DFT results

DD-RSH-CAM+SOC run on Ba2CN2Br2 (space group C2/m), -0.5% biaxial strain in the (001) plane finished: calculated energy gap = 6.4 eV
HSE06 hybrid DFT run on Sr2CaWO6 (space group C2/m) finished: calculated energy gap = 4.6 eV [experimental value: Sr2CaWO6 (double perovskite, P21/c): band gap 3.51 eV (powder, optical gap quoted from earlier work)]
r2SCAN+SOC run on Mo5W2Ta (space group I4/mmm, no. 139) finished: calculated energy gap = 0.0 eV
DFT (PBEsol) run on Zr6Ga2SO (space group Fm-3m, no. 225) finished: calculated energy gap = 0.0 eV
HSE06 hybrid DFT run on KRbAs2S4 (space group C2, no. 5) finished: calculated energy gap = 2.6 eV
HSE06 hybrid DFT run on GaLaSe2 (space group Pmc21, no. 26) finished: calculated energy gap = 1.0 eV
r2SCAN meta-GGA run on Ba4Lu6O13 (space group Iba2) finished: calculated energy gap = 2.6 eV
SCAN run on SiGe (space group R3) finished: calculated energy gap = 0.0 eV [experimental value: Si0.5Ge0.5 (alloy, amorphous): optical gap 1.43 eV (film, hydrogenated a-Si,Ge:H, about 50 at.% Ge, magnetron sputtered, Tauc plot)]